r²SCAN, quasi-harmonic to first order, at constant pressure, with the electrons' part, if any predicts that zircon-type ScPO₄ (I4₁/amd, tetragonal) has a C_P (r²SCAN, T = 300 K) of 97.2 J/(mol K). In the lab, ScPO4 (I41/amd) shows a heat capacity of 93.05 J/(mol K) (298 K).
r²SCAN, quasi-harmonic to first order, at constant pressure, with the electrons' part, if any predicts that BaCu2SeS (I4mm) has a C_P (r²SCAN, T = 300 K) of 127.0 J/(mol K).
r²SCAN, quasi-harmonic to first order, at constant pressure predicts that KLaO₂ (R3̄m, rhombohedral) has a C_P (r²SCAN, T = 300 K) of 91.6 J/(mol K).
r²SCAN, quasi-harmonic to first order, at constant pressure predicts that alpha-MnS has a C_P (r²SCAN, T = 300 K) of 47.8 J/(mol K). When it is measured, the heat capacity is 49.98 J/(mol K) (298.15 K, evaluated compilation).